Calculated properties

* Mg4SSe3 (I-42m): DFT-PBEsol frequency of the lowest Γ-point optical mode (negative values denote imaginary frequencies) 80.73 1/cm, direction-averaged optical dielectric constant 4.617, mean long-wavelength refractive index 2.149, linear birefringence (e-ray index minus o-ray index) 0.002
* Magnéli phase Ti5O9: r2SCAN+U Bader partial charge averaged over Ti sites 2.27 e, Bader partial charge averaged over O sites -1.26 e
* NdScO3 (Pnma), mobile electrons: hybrid DFT (HSE06) thermoelectric power at 600 K and a carrier density of 1e+18 cm⁻³ -778 μV/K, thermoelectric power at 600 K and a carrier density of 1e+19 cm⁻³ -580 μV/K, thermoelectric power at 600 K and a carrier density of 1e+20 cm⁻³ -382 μV/K, thermoelectric power at 600 K and a carrier density of 1e+21 cm⁻³ -192 μV/K
* Ti3Sb (Cmcm): DFT (LDA) volume per atom 16.6 Å³ per atom; vs measured: Ti3Sb (Pm-3n): volume 17.76 Å³/atom (diffraction)